Simulation summary

crystal  space group  system  functional  remark  result  experiment
VMo3Ga2C2  P3m1, no. 156  -  r²SCAN  metallic, and in good metals electrons carry most of the heat  electronic thermal conductivity by Wiedemann Franz at 300 K 18 W/(m K); bulk over shear modulus 1.80; longitudinal sound speed 6.50 km/s; transverse sound speed 3.67 km/s; mean sound speed 4.09 km/s; Debye temperature 519 K; minimum lattice thermal conductivity 1.4 W/(m K)  -
LaYZn2Ge2  P63/mmc  -  r²SCAN  metallic, and in good metals electrons carry most of the heat  electronic thermal conductivity by Wiedemann Franz at 300 K 20 W/(m K); bulk over shear modulus 1.39; longitudinal sound speed 4.93 km/s; transverse sound speed 2.99 km/s; mean sound speed 3.31 km/s; Debye temperature 354 K; minimum lattice thermal conductivity 0.78 W/(m K)  -
La5B2N6  C2/m, no. 12  -  r²SCAN  metallic, and in good metals electrons carry most of the heat  electronic thermal conductivity by Wiedemann Franz at 300 K 13 W/(m K); bulk over shear modulus 1.87; longitudinal sound speed 5.94 km/s; transverse sound speed 3.32 km/s; mean sound speed 3.69 km/s; Debye temperature 440 K; minimum lattice thermal conductivity 1.1 W/(m K)  -
Sc5Ge4  Pnma, no. 62  at 300 K  r²SCAN  metallic, and in good metals electrons carry most of the heat; the lattice part leaves out scattering by electrons, so may be too high  electronic thermal conductivity by Wiedemann Franz at 300 K (PBEsol) 4.6 W/(m K); lattice thermal conductivity within one 100 nm grain (a) 2.1 W/(m K); lattice thermal conductivity within one 100 nm grain (b) 2.0 W/(m K); lattice thermal conductivity within one 100 nm grain (c) 2.0 W/(m K)  -
SrIn5  P6/mmm, no. 191  -  r²SCAN  metallic, and in good metals electrons carry most of the heat  electronic thermal conductivity by Wiedemann Franz at 300 K 19 W/(m K); bulk over shear modulus 2.76; longitudinal sound speed 2.89 km/s; transverse sound speed 1.43 km/s; mean sound speed 1.61 km/s; Debye temperature 158 K; minimum lattice thermal conductivity 0.35 W/(m K)  -
HfGaAl2  I4/mmm, no. 139  -  r²SCAN  metallic, and in good metals electrons carry most of the heat  electronic thermal conductivity by Wiedemann Franz at 300 K 74 W/(m K); bulk over shear modulus 1.29; longitudinal sound speed 5.65 km/s; transverse sound speed 3.48 km/s; mean sound speed 3.84 km/s; Debye temperature 445 K; minimum lattice thermal conductivity 1.1 W/(m K)  -
SrNiGeN  P4/nmm, no. 129  -  r²SCAN  metallic, and in good metals electrons carry most of the heat  electronic thermal conductivity by Wiedemann Franz at 300 K 17 W/(m K); bulk over shear modulus 2.15; longitudinal sound speed 5.32 km/s; transverse sound speed 2.85 km/s; mean sound speed 3.19 km/s; Debye temperature 374 K; minimum lattice thermal conductivity 0.96 W/(m K)  -
LuNi2B2C  I4/mmm, no. 139  -  r²SCAN  metallic, and in good metals electrons carry most of the heat  electronic thermal conductivity by Wiedemann Franz at 300 K 18 W/(m K); bulk over shear modulus 2.43; longitudinal sound speed 6.03 km/s; transverse sound speed 3.11 km/s; mean sound speed 3.48 km/s; Debye temperature 475 K; minimum lattice thermal conductivity 1.4 W/(m K)  Debye temperature = 409 K (single crystal, 77 K, from elastic constants, from ultrasonic single-crystal elastic constants)
Ta7Ir  Pm-3, no. 200  -  r²SCAN  metallic, and in good metals electrons carry most of the heat  electronic thermal conductivity by Wiedemann Franz at 300 K 14 W/(m K); bulk over shear modulus 2.36; longitudinal sound speed 4.57 km/s; transverse sound speed 2.38 km/s; mean sound speed 2.66 km/s; Debye temperature 304 K; minimum lattice thermal conductivity 0.77 W/(m K)  -
C15 MgZn2  Fd-3m  -  r²SCAN  metallic, and in good metals electrons carry most of the heat  electronic thermal conductivity by Wiedemann Franz at 300 K (PBEsol) 120 W/(m K); bulk over shear modulus 1.56; longitudinal sound speed 5.08 km/s; transverse sound speed 2.98 km/s; mean sound speed 3.31 km/s; Debye temperature 390 K; minimum lattice thermal conductivity 0.96 W/(m K)  -
Mn3Pt5  Cmmm, no. 65  -  r²SCAN  metallic, and in good metals electrons carry most of the heat  electronic thermal conductivity by Wiedemann Franz at 300 K (PBEsol) 67 W/(m K); bulk over shear modulus 2.21; longitudinal sound speed 4.48 km/s; transverse sound speed 2.38 km/s; mean sound speed 2.66 km/s; Debye temperature 322 K; minimum lattice thermal conductivity 0.85 W/(m K)  -
Cu6GaAl  P-6m2, no. 187  -  r²SCAN  metallic, and in good metals electrons carry most of the heat  electronic thermal conductivity by Wiedemann Franz at 300 K 150 W/(m K); bulk over shear modulus 2.83; longitudinal sound speed 5.19 km/s; transverse sound speed 2.55 km/s; mean sound speed 2.86 km/s; Debye temperature 371 K; minimum lattice thermal conductivity 1.1 W/(m K)  -